According to r2SCAN+U, Sr₁₆Fe₁₆O₄₃ [P1̄, no. 2] has a magnetization of 0.20 T and a spin polarization ratio at the Fermi level of 28 %. According to r2SCAN, In₃AlP₃Sb [Pmm2, no. 25] has a mass per unit volume of 4.593 g cm⁻³, a mean nearest-neighbor separation of 2.501 angstrom, a lattice parameter a of 4.231 angstrom, a b of 8.387 angstrom, a unit-cell parameter c of 5.972 angstrom and a ⟨dNN⟩ (P site, 4-fold coordination) of 2.544 angstrom. At the MACE-MPA-0 (machine-learned potential) level, BaCa2O3 [P-3m1] shows a volume per atom of 16.5 Å³ per atom. At the r2SCAN+U level, NiIrF₆ [R3̄, no. 148] shows a shortest Ir–F distance of 1.94 angstrom and a shortest Ni–F distance of 2.00 angstrom. At the r2SCAN level, the hafnium 4f core state in hafnium triselenide (HfSe₃) [P2₁/m, no. 11] (reference: hafnium, in space group 194) shows an EB referred to the valence-band maximum (VBM) of 15.29 eV, a core-level shift of 1.09 eV, an initial-state contribution to the binding energy shift of 0.46 eV and a core-hole screening contribution to the binding energy shift of 0.63 eV. According to r2SCAN, NiAlCr₄S₈ [F4̄3m, no. 216] has a separation of the two highest valence bands in the VBM spin channel of 0.00 eV. At the r2SCAN level, Pb3SnS4 [P4/mmm] (P4/mmm order) (remark: doubtful: the gap is so narrow that the bands may be crossed or inverted) shows a calculated band gap Eg of 0.10 eV. According to r2SCAN+U, Ag₆NiF₈ [R3̄, no. 148] has an effective mass of electrons of 0.51 m₀. At the HSE12s level, RhPtNi2Ge2 [P4mm] shows a calculated band gap Eg of 0.00 eV. According to r2SCAN, Ho₂CuB₄O₁₀ [P2₁/c, no. 14] has a bulk modulus B0 of 208 GPa. According to HSE06, Li₅PS [P4/mmm, no. 123] has a calculated band gap Eg of 2.09 eV. According to r2SCAN, MnPd₂Pt [P4/mmm, no. 123] has a volume per atom of 14.9 Å³ per atom. At the r2SCAN level, the 119Sn Mössbauer spectrum of MgAg5Sn [C2/c] shows a δ(Sn) relative to CaSnO₃ or SnO₂ of 2.19 mm/s, a Mössbauer quadrupole splitting of tin of -0.97 mm/s, an EFG tensor eigenvalue Vzz for Sn of 10.6 ×10²¹ V/m² and a (Vxx − Vyy)/Vzz at the Sn site of 0.84. At the r2SCAN+rVV10 level, FeIn₂Te₄ [I4̄2m, no. 121] shows a DOS-weighted average of E − E_VBM over occupied Te 5s states of -11.06 eV, an electron occupation of the 5p subshell per tellurium atom of 4.4 and a DOS-weighted average of E − E_VBM over occupied Te 5p states of -2.46 eV. At the r2SCAN level, Fe₂TiGa [P4/mmm, no. 123] shows an EFG tensor eigenvalue Vzz for Fe of -2.42 ×10²¹ V/m², a (Vxx − Vyy)/Vzz at the Fe site of 0.28, an EFG tensor eigenvalue Vzz for Ti of -0.19 ×10²¹ V/m², a (Vxx − Vyy)/Vzz at the Ti site of 0.00, an absolute value of the nuclear quadrupole coupling constant of titanium of 1.11 MHz and a max. NQR freq. (Ti) of 0.238 MHz. According to r2SCAN+U, InTiMoO6 [P42nm] has a modulus of rigidity (G) of 94.1 GPa, a Young modulus of 247 GPa, a Poisson's coefficient ν of 0.31, a mass per unit volume of 5.70 g cm⁻³, an inverse volume compressibility of 218 GPa and an elastic anisotropy index Aᵁ of 1.1. At the r2SCAN level, Nb₄ZnGe [P4/mcc, no. 124] shows a plasma energy of 3.50 eV, an RMS Fermi velocity of 3.74 ×10⁵ m/s, a product of resistivity and mean free path of 15.7 ×10⁻¹⁶ Ω m², a minimum unscreened plasma frequency of 3.19 eV, a Drude plasma energy (maximum over directions) of 4.03 eV and a resistivity–mean free path product along the best axis of 10.9 ×10⁻¹⁶ Ω m². At the r2SCAN+rVV10 level, AmBr₂F [Cm, no. 8] shows a valence-band density-of-states effective mass of 20 m₀, an effective density of states for holes at T = 300 K of 2.2e+21 cm^-3 and a separation of the two highest valence bands in the VBM spin channel of 0.00 eV. As measured, C12H4Cl4S4 (P21/c) has a = 4.289, b = 13.968, c = 11.991 Å (single crystal, 123.1 K, single-crystal X-ray diffraction, on the paper's own axes). At the r2SCAN+D3(BJ) level, C₁₂H₄Cl₄S₄ [P2₁/c, no. 14] (under an applied pressure of 4 GPa) shows a lattice parameter a of 3.706 angstrom, a b of 13.43 angstrom, a unit-cell parameter c of 11.94 angstrom, a mass per unit volume of 2.340 g cm⁻³, a mean nearest-neighbor separation of 1.403 angstrom and a minimum first-shell distance around C of 1.077 angstrom. At the r2SCAN level, ScHf₂B₆ [P6/mmm, no. 191] shows a volume per atom of 9.9 Å³ per atom. At the HSE06 level, Sc2HfPd [P4/mmm] shows a DOS within ~0.2 eV of EF of 0.886 states/eV per atom and a mean carrier speed at the Fermi energy of 3.444 10⁵ m/s. According to r2SCAN, CsRh₄Sb₁₂ [Im3̄, no. 204] has a net spin moment of 0.00 μB per atom. At the a photovoltaic cell's simulation (drift-diffusion, with HSE06's gap and AMSET on r2SCAN's bands) level, Ag₂CdSnTe₃S [P1, no. 1] (light: lamp, lifetime: 1, gap: HSE06, bands: semilocal) shows a PCE under the lamp of 0.6 %, an open-circuit photovoltage under lamp light of 0.04 V, a short-circuit current density Jsc normalized to lamp irradiance of 471 mA/W and a J–V curve fill factor under lamp irradiation of 30 %. At the r2SCAN level, Li₃CuAg₄ [I4/mmm, no. 139] shows a volume per atom of 15.1 Å³ per atom.